Simulation summary

Task: estimate the DFT-r2SCAN result for alpha-Al2ZnS4.
Answer: ∂E_g/∂p 0.1 meV/GPa, theoretical volume deformation potential of the band gap a_V -0.01 eV, theoretical direct band gap deformation potential ∂E_g,dir/∂ln V 0.08 eV and B 94.8 GPa

Task: estimate the BEEF-vdW result for AlIr2ZrY [I-4m2].
Answer: density of states N(E) averaged over approximately E_F ± 0.2 eV 0.747 states/eV per atom

Q: What does DFT-r2SCAN give for Sn2Au4AgBa [R-3m]?
A: The N(E_F) with SOC is 0.25 per eV per atom.

Q: What does r2SCAN+rVV10 shifted to the HSE06 gap give for AcCs3Sb2O6 [P-3m1]?
A: The direct absorption edge (α = 1 μm⁻¹) is 4.13 eV, the theoretical energy difference ΔE (absorption onset minus band gap) is 0.11 eV, the direct absorption edge (α = 10 μm⁻¹) is 4.22 eV, the direct-transition absorption coefficient α(589 nm) is 0.00 per μm and the ideal solar cell efficiency for a 0.5 μm thick absorber with direct absorption only is 0.0 %.

Task: estimate the DFT-r2SCAN result for Sc8C3S4F [R-3m] (remark: metallic, and in good metals electrons carry most of the heat).
Answer: B/G ratio 1.36, speed of longitudinal sound waves 8.01 km/s, transverse elastic wave velocity v_t 4.88 km/s, average sound velocity 5.39 km/s, θ_D 648 K and glass limit of κ_lat 1.6 W m-1 K-1

Q: What does r2SCAN+U give for FeVO4 [Cmcm]?
A: The phonon cut-off frequency ν_max is 1000 cm^-1, the ω_LO,max at Γ is 998 cm^-1, the average phonon frequency ⟨ω⟩ is 402 cm^-1, the Debye temperature θ_D from the average phonon frequency is 770 K, the largest gap in the phonon spectrum is 127 cm^-1 and the vibrational zero-point energy is 74.7 meV/atom.

Task: estimate the r2SCAN+U result for FeGeSbO6 [P-31c].
Answer: number of 5s electrons per antimony atom in filled states 0.7, centre of gravity of the occupied Sb 5s states with respect to the top of the valence band -8.06 eV, number of 5p electrons per antimony atom in filled states 1.0, centre of gravity of the occupied Sb 5p states with respect to the top of the valence band -4.59 eV, number of 2p electrons per oxygen atom in filled states 5.1 and centre of gravity of the occupied O 2p states with respect to the top of the valence band -2.65 eV

Task: estimate the DFT-r2SCAN result for perovskite LuLaO3(001) surface (2 O termination above O, from the bulk band edges).
Answer: surface electron affinity 0.4 eV

Task: estimate the DFT-r2SCAN result for Cs2Ba2Ca3H8S2 [I4/mmm].
Answer: modulus of rigidity 23 GPa and Young's modulus 55 GPa

Task: estimate the PBEsol+D3 result for AuMg2Ba(001) surface [Cmcm] (12.6 Å film) (remark: doubtful: it includes the strain energy of another functional's geometry).
Answer: specific surface energy 1.0 J/m2

Q: What does DFT-r2SCAN give for AlVFe2 [Fm-3m]?
A: The lattice thermal conductivity along the most conductive direction at room temperature (BTE, r2SCAN) is 89.46 W m-1 K-1.

Task: estimate the DFT-r2SCAN result for ZnTiHfC [R3m].
Answer: reflectance trough wavelength 540 nm and R at the reflectance dip 38 %

Task: estimate the Boltzmann equation in PET-MAD, on a structure that the potential relaxed and DFT didn't, with Cu's mass set to 16 result for ScCuO2 [R-3m] (temperature: 300, mass of: Cu, mass: 16.0).
Answer: relative coherence contribution to the lattice thermal conductivity at room temperature (BTE, machine-learned potential, mass of one element modified) 0.61 %, relative contribution of four-phonon processes to the scattering of heat-carrying modes at room temperature, from the Boltzmann transport equation with a machine-learned potential and one element's atomic mass modified 12.4 %, phonon mean free path at 50% cumulative lattice thermal conductivity at room temperature (BTE, machine-learning potential, one element's mass changed) 98.8 nm, κ_lat(300 K) along the a axis from the BTE with MLIP force constants and mass substitution on one element 23.55 W m-1 K-1, MLIP-based phonon thermal conductivity in the b direction at room temperature from Boltzmann transport theory with one element's mass artificially altered 23.55 W m-1 K-1 and lattice thermal conductivity along the c axis at room temperature (BTE, machine-learning potential) with the atomic mass of one element changed 34.58 W m-1 K-1

Q: What does DFT-PBEsol give for Zn6Nb2Ti [P6/mmm]?
A: The density of states N(E) averaged over approximately E_F ± 0.2 eV is 0.588 states/eV per atom, the isotropic shear modulus μ (Hill approximation) is 91.16 GPa, the E_Hill is 224.9 GPa, the single-crystal elastic constant C11 is 268.4 GPa, the single-crystal elastic constant C12 is 80.10 GPa and the single-crystal elastic constant C13 is 86.66 GPa.

Q: What does DFT-r2SCAN give for Y2CoCuGe4 [Amm2]?
A: The 400–700 nm absorption cross section per volume of a sphere in water in the small-particle limit is 14 μm²/μm³ and the 700–1350 nm absorption cross section per volume of a sphere in water in the small-particle limit is 5.6 μm²/μm³.

Q: What does r2SCAN with HSE06 band edges give for a native Pt interstitial in Pt3Mg2O8 [C2/m] (in equilibrium with the phases into which the crystal would decompose) (remark: further charges may be stable)?
A: The E_form (E_F at midgap) is 5.59 eV.

Q: What does DFT-r2SCAN give for Mn2VSi6 [C222]?
A: The g(E_F) is 0.098 per eV per atom.

Task: estimate the r2SCAN+rVV10 result for In3AgP2Te2 [P-4m2] (at 300 K).
Answer: median mean free path Λ of thermal energy carriers 14 nm, median phonon group velocity (heat-carrying modes) 1.4 km/s and τ_median of heat-conducting phonons 11 ps

Task: estimate the DFT-r2SCAN result for Mg2Ag3Al [Cmcm].
Answer: reflectance trough wavelength 700 nm and R at the reflectance dip 56 %

Task: estimate the DFT-r2SCAN result for cubic Laves phase Ir2Sc.
Answer: net spin moment 0.0 μB per atom

Q: What does DFT-r2SCAN give for AgCuFeO4 [C2/m]?
A: The Neel temperature is 223 K, the mean-field critical temperature is 705 K, the Curie–Weiss temperature is -642 K, the bandwidth of the spin-wave dispersion is 100 meV and the maximum magnon velocity v_max is 43 km/s.

Q: What does PBE+D3 give for villiaumite (NaF)?
A: The cell volume per atom is 12 Å³/atom.
Measurements on it find a volume of 12.49 Å³/atom (341 K, diffraction).

Q: What does DFT-r2SCAN give for Y4GePSe2 [P2/m]?
A: The ε″ (interband, 3 eV) is 7.6 and the ε″ (interband, 5 eV) is 7.2.

Q: What does DFT-HSE06 give for a Bi-for-Ge substitution in amorphous O-Ge (33.3 at.% Ge, balance O) (mean over sites) (remark: this method missed its lab check; a learned potential made the glass; only 2 of 6 sites gave a value)?
A: The -2 → -1 charge transition level above the valence band top, atoms fixed in the relaxed structure of charge state -2 is 3.45 eV and the E_c − E_vert(-2→-1) is 1.78 eV.